DFT results

We ran PBEsol on LiC (Immm) (+0.8% biaxial strain in the (001) plane) and found that its bulk elastic modulus is 42 GPa. Experimentally, unstrained LiC (Immm) has a bulk modulus of 39 GPa (powder, synchrotron XRD in a diamond anvil cell).

We ran anisotropic Eliashberg theory in PBEsol on CaCu2Si2 (I4/mmm, No. 139) and found that its superconducting critical temperature Tc (anisotropic Migdal–Eliashberg) is 0.0 K.